Computed values

crystal & space group & case & functional & remark & result & measured \\
\hline
Ta3O6N & Cm & - & r2SCAN & - & hole mass along the b-axis 1.5 m₀; hole effective mass at 7° from the a axis 5.8 m₀; hole effective mass at 7° from the c* axis 21 m₀ & - \\
ErSCl & Pmmn & sheet, 2 layers & rVV10 & doubtful: the run may have ended in a false, metastable or unconverged electronic or spin state & cleavage energy Ecl 0.81 J m-2 & - \\
RbTlAg2Cl4 (rubidium thallium silver chloride) & I222 & - & r2SCAN+rVV10 & - & CBM effective mass 1.10 m₀ & - \\
Si3Sn & C2/m & - & PET-MAD-S 1.6 (machine-learned potential) & - & softest optical mode frequency at q = 0 (negative if unstable) 65.97 cm^-1 & - \\
Pd5Ge (palladium germanide) & Cmmm & - & r2SCAN & - & Ge-site Vzz -2.11 ×10²¹ V/m²; ηQ(Ge) 0.32; absolute value of the nuclear quadrupole coupling constant of germanium 10.0 MHz; highest Ge NQR frequency 1.65 MHz & - \\
TbAs & Fm-3m & holes & HSE06 & - & absolute Seebeck coefficient S(T = 600 K) at doping level N = 1e+18 cm⁻³ -10 μV/K; absolute Seebeck coefficient S(T = 600 K) at doping level N = 1e+19 cm⁻³ -10 μV/K; absolute Seebeck coefficient S(T = 600 K) at doping level N = 1e+20 cm⁻³ -7 μV/K; absolute Seebeck coefficient S(T = 600 K) at doping level N = 1e+21 cm⁻³ 24 μV/K & - \\
C8H4IMnO3 & P212121 & - & r2SCAN+rVV10 & - & average Bader volume of Mn 9.1 Å3; average Bader volume of H 6.3 Å3; average Bader volume of C 10.7 Å3; average Bader volume of O 19.7 Å3; average Bader volume of I 44.6 Å3 & - \\
Zr3Zn2Ga4 intermetallic & C2/m & - & r2SCAN & - & unscreened Drude ħω_p 3.20 eV; unscreened plasma energy (minimum over polarisation directions) 2.44 eV; energy of the lowest plasmon mode 15.99 eV; solar absorptance of an opaque sample 48 %; T_lum (film thickness 10 nm) 25 %; bandwidth of hyperbolic dispersion 0.00 eV & - \\
BGO (Bi4Ge3O12) & - & - & PBE & - & formation energy -1.46 eV per atom & - \\
Pm-3m TiTc(110) on Fd-3m Si(110) & - & - & r2SCAN+rVV10 with HSE06 band edges & this method failed a lab check: a barrier's change between two metals on one substrate & n-type barrier height 0.55 eV; p-type barrier height 0.56 eV & - \\
TaRh3Al2 intermetallic & P4/mmm & - & PBEsol with spin–orbit coupling & - & resistivity ρa at T = 300 K 9.2 micro-ohm cm; resistivity parallel to c at 300 K 7.9 micro-ohm cm & - \\
CoBrF2 & C2/m & - & r2SCAN+U+rVV10 & - & formation energy -1.56 eV per atom & - \\
Ta2V3Fe & R-3m & - & r2SCAN & - & elastic modulus c11 328 GPa; elastic modulus c12 141 GPa; elastic modulus c13 153 GPa; elastic modulus c33 321 GPa; elastic modulus c44 98.8 GPa; elastic modulus c14 8.1 GPa & - \\
amorphous Zr0.41Ti0.25La0.23Sr0.11O1.78 & - & - & r2SCAN+rVV10 & a learned potential made the glass & density d 5.14 g/cm^3 & - \\
Fe5Co2 & P-1 & - & r2SCAN & - & m(Co) 2.01 μ_B & - \\
HgIn2SnBr4 (mercury indium tin bromide) & C2/m & - & r2SCAN+rVV10 & - & theoretical minimum direct energy gap 1.40 eV; theoretical fundamental gap including spin–orbit effects 1.00 eV & - \\
Ni4RhPt intermetallic & P4/mmm & - & r2SCAN with spin–orbit coupling & - & magnetocrystalline anisotropy K 1.38 MJ/m³; magnetic anisotropy energy (MAE) 0.13 meV per magnetic atom; magnetic anisotropy field HK 4.9 T; magnetic hardness parameter 1.84; theoretical maximum energy product 102 kJ/m³; spin part of the magnetisation 0.72 T & - \\
SrAu2Al2 intermetallic & I4/mmm & (100) surface, 8.6 Å thick film & r2SCAN+SOC & - & E_surf 1.10 J m-2 & - \\
CaLa3Y2Se6 (calcium lanthanum yttrium selenide) & C2/m & - & r2SCAN+rVV10 & - & elastic modulus c44 62.7 GPa; elastic modulus c55 62.4 GPa; elastic modulus c66 42.9 GPa; elastic modulus c15 -28.2 GPa; elastic modulus c25 28.9 GPa; elastic modulus c35 -0.3 GPa & - \\
Ni2Rh5Ir2 intermetallic & P-1 & - & r2SCAN & - & Ni 3d projected DOS at the Fermi level (states/eV per Ni atom) 1.07; Rh 4d projected DOS at the Fermi level (states/eV per Rh atom) 1.19; Ir 5d projected DOS at the Fermi level (states/eV per Ir atom) 1.09 & - \\
skippenite (Bi2Se2Te) & R-3m & - & HSE06+D3(BJ) & - & atomic volume 28.9 Å3/atom & volume = 29.43 Å³/atom (diffraction) \\
La6Ru2Au intermetallic & C2/m & - & r2SCAN & metallic, and in good metals electrons carry most of the heat & bulk/shear modulus ratio 2.37; longitudinal speed of sound 2.71 km/s; shear wave velocity 1.41 km/s; mean acoustic wave velocity 1.58 km/s; Debye temperature 154 K; κ_min 0.33 W m-1 K-1 & - \\
NaPt3O6 (sodium platinum oxide) & Cmmm & - & HSE06 & - & theoretical bandgap 0.00 eV & - \\
Hf2TiSe6 (hafnium titanium selenide) & P-3m1 & - & HSE06+D3(BJ) & - & softest optical mode frequency at q = 0 (negative if unstable) 24.51 cm^-1 & - \\